Formula, Space group, Case, experiment, Functional, Result
Y-Au-Hg compound Y4AuHg3, P4/mmm, -, -, r²SCAN, shear modulus 32 GPa; Young's modulus 84 GPa
barium tantalum oxide (Ba4Ta2O9), P321, without spin polarization, Ba4Ta2O9 (P63/m): volume 17.83 Å³/atom (diffraction), r²SCAN, volume 16.7 Å³/atom